| Crystal | Space group | Functional | Result | experimental value |
|---|---|---|---|---|
| Fr2Mn3Cl8 | C2/m | r²SCAN+U+rVV10 | critical temperature for antiferromagnetic order 4.1 K; magnetic ordering temperature in the mean-field approximation 13 K; Θ_CW 8.0 K; bandwidth of spin-wave excitations 2.5 meV; maximum magnon velocity 0.23 km s⁻¹ | - |
| Mn4P6N12S | I-43m, no. 217 | DFT-r2SCAN | critical temperature for antiferromagnetic order 12 K; magnetic ordering temperature in the mean-field approximation 82 K; Θ_CW -262 K; bandwidth of spin-wave excitations 9.3 meV; maximum magnon velocity 4.3 km s⁻¹ | - |
| RbCr5S8 | C2/m, no. 12 | DFT-r2SCAN | critical temperature for antiferromagnetic order 134 K; magnetic ordering temperature in the mean-field approximation 257 K; Θ_CW 61 K | - |
| TiBr2 | P-3m1 | r²SCAN+U+rVV10 | critical temperature for antiferromagnetic order 12 K; magnetic ordering temperature in the mean-field approximation 43 K; Θ_CW -115 K; bandwidth of spin-wave excitations 19 meV; maximum magnon velocity 9.7 km s⁻¹; slowest magnon speed 0.89 km s⁻¹ | TiBr2 (phase not stated): Curie-Weiss temperature = -1110 K (90 to 300 K) |
| Ca3Mn2O6 | I4/mmm, no. 139 | DFT-r2SCAN | critical temperature for antiferromagnetic order 191 K; magnetic ordering temperature in the mean-field approximation 422 K; Θ_CW -450 K; bandwidth of spin-wave excitations 59 meV; maximum magnon velocity 18 km s⁻¹ | - |
| MnGe3Br8 | R-3m, no. 166 | r²SCAN+U+rVV10 | critical temperature for antiferromagnetic order 0.65 K; magnetic ordering temperature in the mean-field approximation 1.9 K; Θ_CW -5.7 K; bandwidth of spin-wave excitations 0.39 meV; maximum magnon velocity 0.33 km s⁻¹ | - |
| ferropseudobrookite (FeTi2O5) | - | r²SCAN+U | critical temperature for antiferromagnetic order 15 K; magnetic ordering temperature in the mean-field approximation 54 K; Θ_CW -45 K | Néel temperature = 41.8 K (with Fe and Ti partly mixed on their sites, by muon-spin rotation, on single crystals) |
| Ca3MnO4 | Cmmm, no. 65 | r²SCAN+U | critical temperature for antiferromagnetic order 5.5 K; magnetic ordering temperature in the mean-field approximation 15 K; Θ_CW -18 K; bandwidth of spin-wave excitations 1.6 meV; maximum magnon velocity 0.79 km s⁻¹ | - |
| MnWO4 | P2_1/c, no. 14 | r²SCAN+U | critical temperature for antiferromagnetic order 27 K; magnetic ordering temperature in the mean-field approximation 35 K; Θ_CW 19 K; bandwidth of spin-wave excitations 5.8 meV; maximum magnon velocity 1.0 km s⁻¹; slowest magnon speed 0.48 km s⁻¹ | MnWO4 (P2/c): Néel temperature = 13.5 K (paramagnetic to AF3 transition), Curie-Weiss temperature = -72 K (magnetic susceptibility) |
| Co2(SeO3)F2 | Pnma, no. 62 | r²SCAN+U | critical temperature for antiferromagnetic order 22 K; magnetic ordering temperature in the mean-field approximation 35 K; Θ_CW -45 K; bandwidth of spin-wave excitations 6.9 meV; maximum magnon velocity 2.6 km s⁻¹; slowest magnon speed 0.76 km s⁻¹ | - |
| MnSeO4 | Pnma, no. 62 | r²SCAN+U | critical temperature for antiferromagnetic order 36 K; magnetic ordering temperature in the mean-field approximation 44 K; Θ_CW -44 K; bandwidth of spin-wave excitations 4.7 meV; maximum magnon velocity 2.4 km s⁻¹ | Néel temperature = 30 K (β, ZnSO4 type) |
| LiCu3Ru2O6 | C2/m | DFT-r2SCAN | critical temperature for antiferromagnetic order 158 K; magnetic ordering temperature in the mean-field approximation 372 K; Θ_CW 348 K; bandwidth of spin-wave excitations 216 meV; maximum magnon velocity 4.6 km s⁻¹; slowest magnon speed 2.6 km s⁻¹ | - |
| BiMn2SnO6 | P1, no. 1 | r²SCAN+U | critical temperature for antiferromagnetic order 77 K; magnetic ordering temperature in the mean-field approximation 117 K; Θ_CW 15 K; bandwidth of spin-wave excitations 22 meV; maximum magnon velocity 3.6 km s⁻¹; slowest magnon speed 2.0 km s⁻¹ | - |
| CrSiO3 | C2/c, no. 15 | r²SCAN+U | critical temperature for antiferromagnetic order 42 K; magnetic ordering temperature in the mean-field approximation 154 K; Θ_CW -157 K; bandwidth of spin-wave excitations 23 meV; maximum magnon velocity 7.3 km s⁻¹; slowest magnon speed 1.2 km s⁻¹ | - |
| orthorhombic La2CuO4 | - | DFT-r2SCAN | critical temperature for antiferromagnetic order 248 K; magnetic ordering temperature in the mean-field approximation 449 K; bandwidth of spin-wave excitations 468 meV; maximum magnon velocity 160 km s⁻¹ | Néel temperature = 310 K (orthorhombic, approximate) |
| rhombohedral perovskite LaCrO3 | - | DFT-r2SCAN | critical temperature for antiferromagnetic order 232 K; magnetic ordering temperature in the mean-field approximation 323 K; Θ_CW -353 K; bandwidth of spin-wave excitations 58 meV; maximum magnon velocity 20 km s⁻¹ | LaCrO3 (Pnma): Néel temperature = 282 K (Cr sublattice ordering), Curie-Weiss temperature = -600 K |